Computed values

| compound | symmetry | case | method | remark | result | measured |
|---|---|---|---|---|---|---|
| rhombohedral Ba2SbH | R-3m | - | r2SCAN+rVV10 | - | electron DOS mass 1.32 m0; hole density-of-states effective mass 0.30 m0; minimum energy separation to the next conduction band for states near the CBM 1.11 eV; electron effective mass in the lightest direction 0.44 m0; electron effective mass in the heaviest direction 0.65 m0; absolute CBM offset between spin channels 0.00 eV | - |
| Ag4Ni2F9 | C2/c | - | r2SCAN+U | elastically unstable | elastic tensor component C46 6.7 GPa | - |
| tetragonal Au3Al | I4/mcm | - | HSE06 hybrid DFT | doubtful: it includes the strain energy of another functional's geometry | enthalpy of formation -0.2 eV per atom | - |
| cubic Laves phase NpNi2 | - | - | r2SCAN meta-GGA | - | intensity reflection coefficient at 450 nm 57 %; intensity reflection coefficient at 550 nm 56 %; intensity reflection coefficient at 633 nm 58 %; intensity reflection coefficient at 650 nm 59 % | - |
| monoclinic PtGe2Te2Se2 | C2/m | - | HSE06+SOC | - | Seebeck coefficient S (undoped, DOS scattering, 300 K) -647 μV K⁻¹; Seebeck coefficient S (undoped, DOS scattering, 600 K) -313 μV K⁻¹; Seebeck coefficient S (undoped, DOS scattering, 900 K) -190 μV K⁻¹ | - |
| PdNb2Se6 | - | 2D sheet, fixed PdNb2S6 cell | DFT-LDA | - | work function Φ 5.3 eV | - |
| orthorhombic BaCr10O15 | Cmce | - | r2SCAN+U | - | nearest-neighbour Cr–O distance 1.93 Å; nearest-neighbour Ba–O distance 2.73 Å | - |
| orthorhombic CuCo3Sn2S8 | Imm2 | - | r2SCAN meta-GGA | - | rms displacement of Cu along the a axis at 298 K 0.099 Å; root mean square displacement (RMSD) of Cu along the crystallographic b axis at 298 K 0.111 Å; rms vibrational amplitude of copper in the c direction at 298 K 0.102 Å; rms displacement of Co along the a axis at 298 K 0.076 Å; root mean square displacement (RMSD) of Co along the crystallographic b axis at 298 K 0.075 Å; rms vibrational amplitude of cobalt in the c direction at 298 K 0.074 Å | - |
| monoclinic Sc2Mo4Ga3C3 | C2/c | - | r2SCAN meta-GGA | - | Ga 4p PDOS per atom integrated over occupied states 2.3; occupied Ga 4p band center relative to the Fermi level -3.43 eV; C 2p PDOS per atom integrated over occupied states 3.1; occupied C 2p band center relative to the Fermi level -4.76 eV | - |
| C6Cl4O2 | P21/c | at 3 GPa | HSE06+D3(BJ) | - | V/N 14 Å³/atom | C6Cl4O2 (P21/c) at ambient pressure: volume 17.01 Å³/atom (100 K, diffraction) |
| hexagonal Ca2CuAuAs2 | P-6m2 | - | r2SCAN meta-GGA | - | partial DOS of Ca 3d states at E_F per eV and Ca atom 0.022; partial DOS of Cu 3d states at E_F per eV and Cu atom 0.004; partial DOS of Au 5d states at E_F per eV and Au atom 0.010; partial DOS of As 4s states at E_F per eV and As atom 0.001; partial DOS of As 4p states at E_F per eV and As atom 0.021 | - |
| monoclinic CdHF3 | P2_1/c | - | r2SCAN meta-GGA | - | formation energy relative to the convex hull 21 meV/atom; atomization energy per atom 3.35 eV per atom; crystallographic density D_x 5.20 g/cm3 | - |
| monoclinic RbCdTiCl6 | Cc | - | HSE06 hybrid DFT | - | theoretical bandgap 2.7 eV | - |
| monoclinic RbNa7Co2O6 | C2/m | - | r2SCAN+U | - | crystallographic density D_x 3.06 g/cm3; energy relative to competing phases -5 meV/atom | - |
| trigonal WTiSiC3 | P3m1 | N substitutional on C (next to 1 Ti and 3 W), substitution level 1/12 | HSE06 hybrid DFT | - | energy of substitution -1.8 eV | - |
| rhombohedral SiSbH | R3m | - | rev-vdW-DF2 | - | enthalpy of formation 0.2 eV per atom | - |
| orthorhombic Au5Zn6 | Immm | - | r2SCAN meta-GGA | - | CIELAB lightness L* 88; a* 1; b* coordinate in CIELAB colour space 8; chroma (C*_ab) 8 | - |
| tetragonal SrIrGa6 | P4/mmm | - | r2SCAN meta-GGA | - | G 35.1 GPa; Young's modulus 91.9 GPa; negative ratio of transverse to axial strain 0.31; crystallographic density D_x 7.53 g/cm3; incompressibility K 81.0 GPa; elastic anisotropy (universal index) 0.10 | - |
| MgCrRh4In2 | P4/mmm | - | r2SCAN meta-GGA | - | nearest-neighbour Cr–Rh distance 2.69 Å; nearest-neighbour Rh–In distance 2.69 Å; nearest-neighbour Mg–Rh distance 2.73 Å | - |
| orthorhombic Cu3OsCl8 | C222 | - | HSE06 hybrid DFT | - | theoretical bandgap 0.2 eV | - |
| monoclinic LaY7O12 | C2/c | Zr substitutional on La, at the allowed chemical potentials that minimize its formation energy | r2SCAN with HSE06 band edges | further charges may be stable | formation energy with the Fermi level at midgap -1.34 eV | - |
| tetragonal Fe14GaSi | P4/mmm | - | r2SCAN meta-GGA | - | Ga atomic magnetic moment μ(Ga) -0.14 Bohr magnetons; Si atomic magnetic moment μ(Si) -0.16 Bohr magnetons | - |
| Co8RhIr | P3m1 | - | r2SCAN meta-GGA | - | average DOS within approximately ±0.2 eV of the Fermi level 0.775 states/eV per atom; degree of spin polarisation around E_F -49.90 %; largest atomic spin magnetic moment 1.950 Bohr magnetons | - |
| rhombohedral BaCaBiPO6 | R3 | - | MACE-MPA-0+D3(BJ) (machine-learned potential) | - | bulk modulus B_0 119 GPa | - |
| V6IrAl | Pm-3 | - | GGA-PBEsol | - | Poisson's ratio (Voigt–Reuss–Hill average) 0.297; polycrystalline P-wave velocity 6.535 km s⁻¹; transverse acoustic velocity v_T in polycrystalline form 3.511 km s⁻¹; elastic Debye temperature θ_D 493.3 K | - |
| hexagonal W2N (ditungsten nitride) | P6_3/mmc | - | GGA-PBEsol | - | lowest zone-center optical phonon frequency (negative if imaginary) 46.38 1/cm | - |
| cubic TlTaO3 | Pm-3m | - | HSE06 hybrid DFT | - | theoretical bandgap 1.4 eV | - |
| LaCeO2Cl2 | P4mm | - | r2SCAN+U | - | spin splitting between the valence band edges 2.70 eV; CBM offset between the two spin channels 0.37 eV | - |
| cubic BeIr2Se4 | Fd-3m | - | r2SCAN meta-GGA | - | bulk modulus B_0 101 GPa | - |
| orthorhombic MnRhSe2 | Pmm2 | - | r2SCAN+rVV10 | - | total magnetic moment per atom 0.0 μ_B/atom | - |
| Y3Ti3O8Se2 | P21/m | - | r2SCAN+U shifted to the HSE06 gap | - | theoretical offset of the absorption onset above the band gap 0.52 eV; energy at which direct absorption first reaches 10 per micrometre 3.80 eV; linear absorption coefficient (direct transitions, 589 nm) 0.39 per μm; maximum theoretical PV efficiency for a 0.5-micrometer-thick absorber (direct absorption only) 16.7 % | - |
| monoclinic W(PO4)F | C2/c | - | r2SCAN+U | - | formation energy relative to the convex hull 0.0 meV/atom; crystallographic density D_x 5.24 g/cm3 | - |